Computed values

tetragonal TiRh4Al3 (P4/mmm) | r²SCAN | lattice parameter a: 4.249 Å | unit cell dimension c: 6.030 Å | mass density: 8.242 g/cm³ | average nearest-neighbor distance ⟨dNN⟩: 2.600 Å
H-type lanthanum disilicate, under uniaxial strain of -1.6% in the [010] direction | r²SCAN | lattice parameter a: 6.835 Å | cell parameter along the b axis: 6.765 Å | unit cell dimension c: 12.55 Å | mass density: 5.149 g/cm³ | average nearest-neighbor distance ⟨dNN⟩: 1.763 Å | shortest O nearest-neighbour distance: 1.598 Å [experiment: La2Si2O7 (P-1): a = 6.811, b = 6.866, c = 12.502 Å (single crystal, single-crystal diffraction, on the paper's own axes); unstrained La2Si2O7 (monoclinic, P21/c): density 4.85 g/cm³]
monoclinic NaIn2GaI4 (P2/m), under uniaxial strain of -0.75% in the [001] direction | r²SCAN | lattice parameter a: 8.258 Å | cell parameter along the b axis: 4.744 Å | unit cell dimension c: 8.331 Å | mass density: 4.466 g/cm³ | average nearest-neighbor distance ⟨dNN⟩: 3.322 Å | shortest In nearest-neighbour distance: 3.455 Å
diyttrium carbide electride (R-3m) | HSE | lattice parameter a: 3.611 Å | unit cell dimension c: 18.378 Å [experiment: a = 3.625, c = 17.964 Å (diffraction)]